First-principles data

B20 manganese silicide (P213) by r2SCAN + spin-orbit coupling → net spin magnetization 1.00 T; vs lab value: saturation magnetisation 0.205 T (B20, bulk)
LaAs3O9 (Cmcm) by DFT-r2SCAN → mean Bader charge on lanthanum atoms 2.30 e, mean Bader charge on arsenic atoms 2.91 e, mean Bader charge on oxygen atoms -1.23 e
ordered Ga0.25Al0.75N (Cm), O replacing N (ON), 2a site, fractional coordinates 0.44, 0, 0.76, growth limit where the defect forms most readily by r2SCAN with HSE06 band edges → formation energy with the Fermi level at midgap 0.44 eV
amorphous Hf59Nb29Y12 oxide by r2SCAN+rVV10 (remark: a learned potential made the glass) → isochoric specific heat capacity from harmonic phonons at 500 K 0.389 J/(g K), isochoric specific heat capacity from harmonic phonons at 600 K 0.402 J/(g K)
ZrWN (P4/nmm), F replacing N (FN), 1 in every 8 substituted by r2SCAN+SOC → substitutional energy 0.55 eV
Cs5GeP3 (Pnma) by DFT-r2SCAN → band gap E_g neglecting spin-orbit coupling (r2SCAN) 1.09 eV
SrTm2S4 (Pnma) by DFT-HSE06 (remark: 4f levels left out) → calculated minimum direct energy gap 2.73 eV
SrCaRu2Si2 (P4mm) by DFT-r2SCAN → Ru 4d electron count per atom (filled states) 7.7, centre of gravity of the occupied Ru 4d states with respect to the Fermi energy -2.41 eV, Si 3p electron count per atom (filled states) 3.1, centre of gravity of the occupied Si 3p states with respect to the Fermi energy -3.09 eV
BiTi4N2S (P-6m2) by DFT-r2SCAN → volume 13.7 Å^3/atom
Ba3GeS5 (Pnma) by r2SCAN+rVV10 → volume 27.4 Å^3/atom; vs lab value: volume 27.49 Å³/atom (296 K, diffraction)
Cs2RbPF6 (Fm-3m), constrained to the Cs2RbAsF6 lattice by DFT-PBEsol (remark: without LO-TO splitting) → highest Γ-point phonon frequency 453 cm-1
Ba2CuInS4 (P21/m) by DFT-r2SCAN → calculated band gap E_g 0.87 eV
Ni2PtSb6 (P-31m) by DFT-r2SCAN → interband ε_2 at 3 eV 17, interband ε_2 at 5 eV 7.0
ordered BeGeAs1.5P0.5 (C2), O replacing P (OP), at the chemical potential limit most favorable to the defect by r2SCAN with HSE06 band edges → energy of formation for net charge +1 with the electron chemical potential at the VBM 3.64 eV, energy of formation for net charge 0 with the electron chemical potential at the VBM 3.68 eV, energy of formation for net charge -1 with the electron chemical potential at the VBM 4.33 eV, energy of formation for net charge -2 with the electron chemical potential at the VBM 5.42 eV, energy of formation for net charge -3 with the electron chemical potential at the VBM 6.91 eV
BaMgPtGa2 (Imm2) by DFT-r2SCAN → width of the hyperbolic frequency range 0.00 eV, mean imaginary dielectric constant ε₂ due to interband transitions at wavelengths of 800 to 2500 nm 37
Zr2Rh3Si4 (Cmce) by DFT-r2SCAN → intensity reflection coefficient at 450 nm 43 %, intensity reflection coefficient at 550 nm 49 %, intensity reflection coefficient at 633 nm 52 %, intensity reflection coefficient at 650 nm 53 %
ZnBe3Se4 (P3m1) by DFT-HSE06 → calculated minimum direct energy gap 3.82 eV, density 4.57 g/cm^3, formation energy with respect to competing phases 45 meV atom⁻¹
BaSr2As4 (Fdd2) by r2SCAN+rVV10 → electron effective mass 0.53 m0
RuRh3 (Cmmm) by vdW-DF2 → formation enthalpy 0.03 eV/atom
orthorhombic perovskite SrNbO3 by DFT-HSE06 → calculated band gap E_g 0.00 eV
SnS2 monolayer supported on Sc(0001) by r2SCAN+rVV10 with HSE06 band edges (remark: the sheet didn't stay whole; this method failed a lab check: a barrier's change between two contacts, against spectra) → Schottky barrier height for electrons 1.029 eV, Schottky barrier height for holes 1.435 eV
CeCuMgS3 (P21/m) by r2SCAN shifted to the HSE06 gap → real part of the refractive index at 589 nm with the electric field 3° off the b axis 2.14, 589 nm refractive index along an indicatrix axis inclined at 37° to a 2.56, principal refractive index at 589 nm (axis inclined 23° to c) 2.70
Ca2Pd5Au5 (Pmmm) by DFT-r2SCAN → width of the hyperbolic frequency range 0.00 eV, mean imaginary dielectric constant ε₂ due to interband transitions at wavelengths of 800 to 2500 nm 26
RbKS5 (Cm) by DFT-PBEsol → density 2.244 g/cm^3, average nearest-neighbor distance 2.396 Å, unit cell dimension a 9.105 Å, unit cell dimension b 8.684 Å, cell parameter along the c axis 6.363 Å, β (conventional cell) 123.1 °